DFT results

InSc2YN4 (#47)
functional: optB88-vdW
volume: 12.8 Å³/atom

Sc2ReB6 (Pbam)
functional: r2SCAN meta-GGA
volume: 9.7 Å³/atom

Ga3IrLa3 (#12)
functional: r2SCAN meta-GGA
volume: 25.2 Å³/atom

Sc3S4 (I4/mmm)
functional: PET-MAD-S 1.6 (machine-learned potential)
volume: 19.9 Å³/atom

AuK4RbAs2 (#166)
functional: MS1
volume: 33.5 Å³/atom

Sc2YN (#166)
functional: r2SCAN meta-GGA
volume: 19.8 Å³/atom

Nb4N5 (#87), -1.6% biaxial strain parallel to (001)
functional: HSE06 hybrid DFT
volume: 10.8 Å³/atom
measured: unstrained Nb4N5 (I4/m): volume 11.28 Å³/atom (diffraction)

Chevrel Mo6LiS8
functional: r2SCAN meta-GGA
volume: 18.2 Å³/atom

PdCs2Br4 (#139)
functional: DFT (PBEsol)
volume: 41.0 Å³/atom

Ga2In3Y2 (#65)
functional: r2SCAN meta-GGA
volume: 23.8 Å³/atom

ZnHg3Se2STe (Pm)
functional: r2SCAN meta-GGA
volume: 28.2 Å³/atom

Cu3CaO4 (#65), uniaxial strain ∥ [010]: -0.5%
functional: r2SCAN meta-GGA
volume: 12.0 Å³/atom

La6AuS5 (C2/m)
functional: r2SCAN+rVV10
volume: 26.0 Å³/atom

FeLaSi (#62)
functional: r2SCAN meta-GGA
volume: 19.6 Å³/atom

AlIn5P3Sb3 (#38), uniaxial strain ∥ [010]: +2.4%
functional: DFT (PBEsol)
volume: 23.8 Å³/atom

Al2VTi (#139)
functional: DFT (PBEsol)
volume: 14.8 Å³/atom